Calculated properties

crystal	space group	case	experimental value	theory	atomic volume [Å³/atom]
C40 NbSi2	P6222	-	volume = 14.60 Å³/atom (diffraction)	revPBE	14.9
Ca2CuAl2	No. 71	-	-	r2SCAN meta-GGA	23.0
AuAg4	No. 87	at 5 GPa	-	DFT (PBEsol)	16.1
Ga2O3	R3m	-	Ga2O3 (C2/m): volume = 10.44 Å³/atom (273 K, diffraction)	r2SCAN meta-GGA	10.2
Mg2Si2PSbAs2	No. 5	-	-	DFT (PBEsol)	24.0
MgLa2SiO6	I4/m	+2.4% biaxial strain in the (001) plane	-	mBEEF	11.4
KCu(CO3)F	Pmc21	-	volume = 12.87 Å³/atom (diffraction)	r2SCAN meta-GGA	12.8
LaCoIrSi2	I-4m2	-	-	r2SCAN meta-GGA	16.9
KTiF2Cl2	No. 123	-	-	r2SCAN meta-GGA	21.0
Nb5Ge	Cmmm	-	-	r2SCAN meta-GGA	17.5
Ba2CoRuO6	No. 12	-	-	r2SCAN+U	13.3
LuInSn2	No. 129	-	-	HSEsol	23.9
ScInO3	No. 62	-	-	r2SCAN meta-GGA	11.9
Yb2NbAsO8	No. 119	-	-	r2SCAN meta-GGA	13.2
HfPd3	No. 166	-	HfPd3 (P63/mmc): volume = 15.57 Å³/atom (diffraction)	r2SCAN meta-GGA	15.8
BaCa2Al	No. 123	-	-	r2SCAN meta-GGA	38.6
Pt3Zn	No. 139	-	Pt3Zn (Pm-3m): volume = 14.75 Å³/atom (diffraction)	r2SCAN meta-GGA	14.9
C18H14Cl2OTi	No. 2	-	-	r2SCAN+rVV10	10.8
BaSc2Sn3	No. 164	-	-	r2SCAN meta-GGA	30.1
Sn3Ge2Si	No. 156	under biaxial strain of +1.5% in the (0001) plane	-	GFN1-xTB (tight binding)	28.8
Zn4SSeTe2	No. 156	-	-	Stillinger-Weber (force field)	24.9
MgScInAl	Pmmm	-	-	DFT (PBEsol)	19.8
Zr3GaC2	No. 194	-	-	r2SCAN meta-GGA	15.7
Al5N2As2Sb	No. 8	-	-	DFT (PBEsol)	17.4
Sc6SnSe5	No. 12	-	-	r2SCAN meta-GGA	21.2
AuCu3Sn4	C2/m	-	-	PET-MAD-S 1.6 (machine-learned potential)	19.8
MgAg2SnSe4	I-4	-	-	DFT (PBEsol)	26.7
Cs2NiPu3O12	No. 2	-	-	r2SCAN+U	17.2
BSi2P	No. 122	-	-	DFT (PBEsol)	15.1
TaNbMo14	Cmmm	-	-	r2SCAN meta-GGA	15.9
PtSe	No. 166	-	-	rev-vdW-DF2	21.0
In5GaAs3PSb2	No. 1	-	-	r2SCAN+D3(BJ)-ATM	28.7